First-principles data

Formula & Symmetry & Case & measured & Theory & Remark & Result \\
\hline
chalcopyrite copper aluminum disulfide & I$\bar{4}$2d & - & band gap 3.45 eV & r2SCAN+D3(BJ) & - & computed minimum vertical band gap 2.267 eV \\
Cd$_{2}$Zn$_{5}$Te$_{7}$ & R3m & - & - & PBE0 & - & computed minimum vertical band gap 2.395 eV \\
Al5P4As & I-4 & at 0.5 GPa & - & HLE16 & - & computed minimum vertical band gap 3.133 eV \\
BeSe$_{2}$ & Pnnm & 6 GPa & - & PBE0 & - & computed minimum vertical band gap 1.932 eV \\
Li$_{2}$LaO$_{6}$I & R$\bar{3}$ & 8 GPa & - & revTPSS & - & computed minimum vertical band gap 3.688 eV \\
Ga3AlP2As2 & R3m & - & - & DD-r2SCANH & - & computed minimum vertical band gap 2.149 eV \\
AgCdAlTe$_{3}$ & Cm & +1.6% isotropic strain within the (001) plane & - & MS0 & - & computed minimum vertical band gap 0.756 eV \\
AlSeF & P$\bar{1}$ & in the AlTeF lattice & - & DFT-LDA & - & computed minimum vertical band gap 2.320 eV \\
SrLu$_{2}$Se$_{4}$ & Fd$\bar{3}$m & - & - & HSE06 hybrid DFT & - & computed minimum vertical band gap 3.323 eV \\
fluorobenzoic acid & P2$_{1}$ & - & - & DD-r2SCANH & - & computed minimum vertical band gap 4.766 eV \\
wurtzite MgSe & P63mc & +1.5% uniaxial strain along [11-20] & unstrained MgSe (zincblende, F-43m): band gap 4.0 eV & GLLB-SC & - & computed minimum vertical band gap 4.949 eV \\
Sr2NiPdS4 & C2/m & on the lattice of Sr2NiPdSe4 & - & GW (G₀W₀@r2SCAN) & - & computed minimum vertical band gap 1.022 eV \\
BaAuAlF$_{6}$ & P312 & 1.5 GPa & - & HSE06 hybrid DFT & - & computed minimum vertical band gap 3.439 eV \\
alpha-lithium oxide & - & -1% uniaxial deformation along [001] & - & DD-RSH-CAM & doubtful: differences from other cells or methods may come from unequal k-meshes, smearings or other settings & computed minimum vertical band gap 9.246 eV \\
Cd$_{2}$Zn$_{3}$O$_{5}$ & Cm & +1.2% uniaxial deformation along [100] & Cd0.4Zn0.6O (alloy, wurtzite, P63mc): optical gap 2.95 eV (direct, electrodeposited polycrystalline film, optical transmission) & DD-RSH-CAM & - & computed minimum vertical band gap 2.447 eV \\
K$_{2}$PbSe$_{2}$O$_{8}$ & R$\bar{3}$m & -0.8% isotropic strain within the (11$\bar{2}$0) plane & - & TPSSh & - & computed minimum vertical band gap 5.280 eV \\
Tl2PdF3Br & Amm2 & +4.5% shear strain between [001] and [100] & - & MS0 & - & computed minimum vertical band gap 1.925 eV \\
YLu3O8 & Cm & - & - & DFT-LDA & - & computed minimum vertical band gap 3.772 eV \\
Na$_{6}$OTe$_{2}$ & P$\bar{3}$m1 & - & - & SOGGA11-X & - & computed minimum vertical band gap 4.073 eV \\
Au$_{2}$InGaS$_{4}$ & I$\bar{4}$ & in the Ag$_{2}$InGaS$_{4}$ lattice & - & HSE06 hybrid DFT & - & computed minimum vertical band gap 0.643 eV \\
CsMgAuSe$_{2}$ & P2/c & - & - & r2SCAN meta-GGA & - & computed minimum vertical band gap 2.627 eV \\
SrBi$_{2}$PbO$_{6}$ & R3 & - & - & HSE06 hybrid DFT & - & computed minimum vertical band gap 3.121 eV; optical transition energy (median) 6.809 eV \\
Cd$_{2}$Zn$_{3}$Se$_{4}$Te & Imm2 & - & - & HSEsol+SOC & - & computed minimum vertical band gap 1.226 eV \\
RbNaZnS2 & C2/c & - & - & DD-RSH-CAM & - & computed minimum vertical band gap 4.527 eV \\
calcium indate & Cmcm & +1% isotropic strain within the (100) plane & unstrained CaIn2O4 (orthorhombic, Pnma): band gap 3.88 eV (powder, diffuse reflectance) & r2SCANh & - & computed minimum vertical band gap 3.207 eV; elastic strain energy 2.634 meV per atom; half-trace of the in-plane stress tensor (compression negative) 3.329 GPa \\
ZnAlSbSe & R3m & - & - & HSE06 hybrid DFT & - & computed minimum vertical band gap 0.970 eV; hole effective mass (harmonic mean over directions) 0.229 mₑ \\
Rh2O3(II)-type gallium oxide(010) surface & - & 5.0 Å thick & bulk Ga2O3 (β, C2/m): smallest direct gap 4.9 eV (ARPES) & HSEsol & - & computed minimum vertical band gap 2.865 eV \\
Cu2InGaSe2S2 & Fmm2 & - & Cu2InGaSe2S2 (alloy, I-42d): band gap 1.56 eV (nanostructure, 295 K, optical absorption) & B1WC & - & computed minimum vertical band gap 1.007 eV \\
Al$_{3}$Se$_{2}$S & P3m1 & in the Ga$_{3}$Se$_{2}$S lattice & - & SG4 & - & computed minimum vertical band gap 1.839 eV \\
Mo2S3Se & Pm & - & - & sX-LDA & - & computed minimum vertical band gap 1.742 eV \\
GaAlSeS & - & isolated sheet & - & r2SCAN-L & - & computed minimum vertical band gap 2.867 eV \\
InGaAlP$_{3}$ & P3m1 & in the InGaAlAs$_{3}$ lattice & - & PBE0 & - & computed minimum vertical band gap 1.982 eV \\